Task: estimate the PBE result for Hf5Os4Ir (P4/mmm, tetragonal).
Answer: crystallographic density Dx 17.63 g/cm3, decomposition energy (negative if stable) 19 meV per atom, atomization energy per atom 8.00 eV atom⁻¹ and Fermi-level density of states 0.30 per eV per atom

Task: estimate the r²SCAN result for EuGaBS4 (Ama2, orthorhombic) (remark: the magnetic order is undecided).
Answer: highest magnetic moment on any atom 6.87 μB, magnetization 0.55 T and energy gain of the FM state over the most stable alternative spin configuration 0.0 meV per magnetic atom

Q: What does r²SCAN give for WRe2C (P3m1, trigonal)?
A: The formation enthalpy is 0.00 eV atom⁻¹.

Task: estimate the PBEsol on HSE06 bands+SOC result for CuAu-ordered GaAlN2 (-1% (001) biaxial strain) (remark: doubtful).
Answer: μn (directional avg., T = 300 K) 1009 cm2/V·s and average electron mobility in the strained plane at 300 K 1063 cm2/V·s
As measured, Al0.5Ga0.5N (alloy, P63mc) has an electron mobility of 33.6 cm²/(V s) (film, doped, 1.4e+18 carriers per cm³, 295 K, Hall mobility, van der Pauw Hall effect).

Task: estimate the PBEsol result for In_Au in Au2CuSn3 (R-3c, rhombohedral) (12.5% In-doped).
Answer: unit-cell edge length a 7.520 Å, lattice parameter c 15.95 Å, average distance from the dopant site to its 8 nearest neighbors 2.893 Å and relative change in volume per atom 2.189 %

Q: What does PBE give for ReGa2Ge (P42/mnm, tetragonal)?
A: The crystallographic density Dx is 8.79 g/cm3, the decomposition energy (negative if stable) is -6 meV per atom and the atomization energy per atom is 4.28 eV atom⁻¹.

Task: estimate the HSE06 result for K4Te2(CO3) (Pmmn).
Answer: calculated bandgap 1.90 eV

Task: estimate the r²SCAN result for KNaAu (Pnma, orthorhombic).
Answer: minimum plasma energy over polarizations 2.68 eV, solar absorptance αs (flat surface) 47 %, LSPR quality factor −ε′/ε″ (λ = 633 nm) 1.01, spectral reflectance at 633 nm 58 % and daylight transmittance at a film thickness of 10 nm 74 %

Task: estimate the HSE06 result for beta-MnO2.
Answer: calculated bandgap 2.15 eV
When it is measured, the band gap is 0.25 eV (pyrolusite).

Q: What does r2SCAN, for the best-conducting or the mean polarisation give for Na3RhSi (P-6m2)?
A: The lowest plasmon energy (best-conducting or mean polarization) is 7.15 eV.

Task: estimate the PBEsol result for AlBP2 (P-4m2, tetragonal).
Answer: mean atomic volume 15.7 Å^3/atom

Q: What does a learned potential, quasi-harmonic to first order, on a structure that the potential relaxed and DFT didn't give for La2Cu3Cd14 (R-3m, rhombohedral)?
A: The MLIP-predicted CLTE at T = 300 K, averaged over the three axes is 18.8 ×10⁻⁶ K⁻¹, the Grüneisen γ (300 K, ML potential) is 2.12, the (∂P/∂T)_V at 300 K from a machine-learned interatomic potential is 4.17 MPa/K, the linear thermal expansion coefficient along the a axis at 300 K from a machine-learning potential is 19.1 ×10⁻⁶ K⁻¹, the coefficient of thermal expansion in the b direction at 300 K calculated with a machine learning interatomic potential is 19.1 ×10⁻⁶ K⁻¹ and the MLIP-predicted c-axis CTE at 300 K is 18.0 ×10⁻⁶ K⁻¹.

Task: estimate the r²SCAN result for Ta3Ni4Ir3Pt2 (C2/m, monoclinic).
Answer: mean atomic volume 13.9 Å^3/atom

Q: What does r2SCAN+D4 give for NOF3 (Pnma, orthorhombic)?
A: The formation enthalpy is -0.58 eV atom⁻¹.

Task: estimate the r²SCAN result for TlOF (P4/nmm, tetragonal).
Answer: formation enthalpy -1.28 eV atom⁻¹

Task: estimate the r²SCAN result for SrAg2SiS4 (I222, orthorhombic).
Answer: net magnetic moment μ 0.00 Bohr magnetons per atom